DFT results

r²SCAN run on Li2Si (R-3m) finished: volume = 16.8 Å^3/atom
r²SCAN+U run on V2OF5 (P1, triclinic) finished: closest V–O contact distance = 1.64 Å, closest V–F contact distance = 1.90 Å
r²SCAN run on CoPtCu (P4/nmm, tetragonal) finished: magnetization M = 0.72 μB per atom
r²SCAN run on Sr2LaRh4Sb3 (P-4m2, tetragonal), 121Sb Mössbauer spectrum finished: site-averaged isomer shift δIS (rel. to InSb) = 1.86 mm/s
GGA-PBEsol run on C14 HfFe2 (P63/mmc), (10-10) surface, 12.6 Å film finished: magnetization M = 0.93 μB per atom
r²SCAN+U run on orthorhombic BiCrO3 finished: density = 8.80 g/cm³, energy above the convex hull of competing phases = 20 meV per atom [expt.: BiCrO3 (perovskite, C2/c): density 8.715 g/cm³ (from unit-cell volume)]
GGA-PBEsol run on MgZnSSe (R3m, rhombohedral), +1% isotropic strain within the (10-10) plane finished: lowest optical phonon frequency at Γ (imaginary shown as negative) = 67.61 cm⁻¹
r²SCAN run on Ti2NiPt2CuAl2 (P-4m2, tetragonal) finished: Fermi-level DOS projected onto Ti 3d orbitals (per eV per Ti atom) = 0.94, Fermi-level DOS projected onto Ni 3d orbitals (per eV per Ni atom) = 1.02, Fermi-level DOS projected onto Pt 5d orbitals (per eV per Pt atom) = 0.26, Fermi-level DOS projected onto Cu 3d orbitals (per eV per Cu atom) = 0.12, Fermi-level DOS projected onto Al 3p orbitals (per eV per Al atom) = 0.23
r²SCAN+rVV10 run on non-crystalline Sn0.13Ge0.37Te0.29Se0.21 (remark: a learned potential made the glass) finished: harmonic phonon specific heat at 500 K = 0.257 kJ/(kg K), harmonic phonon specific heat at 600 K = 0.258 kJ/(kg K)
HSE run on α-Al2O3 (R-3c, rhombohedral), substitutional Ge impurity at the Al site complexed with an O vacancy defect (remark: Ge_Al–v_O(-3) can rearrange into a lower defect; Ge_Al–v_O can rearrange into a lower defect) finished: M_tot (q = -3) = 0 μ_B
HSE run on KZnP (P63/mmc) finished: density = 3.038 g/cm³, average nearest-neighbour interatomic distance = 2.734 Å, cell parameter a = 4.091 Å, c-axis lattice parameter = 10.22 Å, average nearest-neighbor distance at the 12-coordinate K site = 3.479 Å [expt.: a = 4.09, c = 10.14 Å (diffraction)]
GGA-PBEsol run on BeMg2Te3 (Cmc21, orthorhombic) (remark: doubtful: two programs disagree under PBEsol) finished: imaginary refractive index (589 nm) = 0.000
r²SCAN run on LaRuF6 (Fm-3m, cubic) (remark: has imaginary modes; without LO-TO splitting) finished: highest-frequency Γ mode without LO–TO splitting = 622 cm⁻¹
r²SCAN run on TiPdAuAl (F-43m, cubic) finished: density of states at the Fermi energy including spin-orbit interaction = 0.56 per eV per atom
GGA-PBEsol run on Mo2Mn3Si (R-3m, rhombohedral), constrained to the Nb2Mn3Si lattice finished: density of electronic states g(E) within roughly 0.2 eV on either side of the Fermi level = 1.097 states/eV per atom, spin polarization ratio near the Fermi energy = 35.30 %, maximum atom-resolved spin moment = 1.363 μ_B
r²SCAN with HSE06 band edges run on alpha-BeO, substitutional vanadium impurity at the Be site finished: unpaired electron number in the q = -3 state = 4
r²SCAN run on PbO (P212121, orthorhombic) finished: closest Pb–O contact distance = 2.22 Å
r²SCAN+rVV10 run on EuHfSb2 (R-3m, rhombohedral) finished: theoretical electronic band gap = 0.00 eV
r²SCAN run on Pa2CuAu3 (Imm2), neutral Cu vacancy, Cu-rich finished: defect formation energy = 1.21 eV
GGA-PBE run on β-YF3 finished: volume = 12.9 Å^3/atom [expt.: volume 11.95 Å³/atom (diffraction)]
RPA run on NbPt3 (P21/m, monoclinic), at the r²SCAN equilibrium geometry finished: formation enthalpy = -0.72 eV/atom
r²SCAN+D3(BJ) run on C5H5NO3S (P21/c, monoclinic), pressurized to 6 GPa (remark: without LO-TO splitting) finished: highest-frequency Γ mode without LO–TO splitting = 3332 cm⁻¹
PBEsol+DMFT run on MnPd10 (C2/m), (001) surface, 5.9 Å film finished: largest long-lived d-shell local moment in the paramagnetic state = 4.082 μ_B, highest instantaneous on-site magnetic moment of the d electrons = 4.160 μ_B
r²SCAN+U run on Na2NiGaO4 (P2/m, monoclinic) finished: Ni magnetic moment = 1.02 μ_B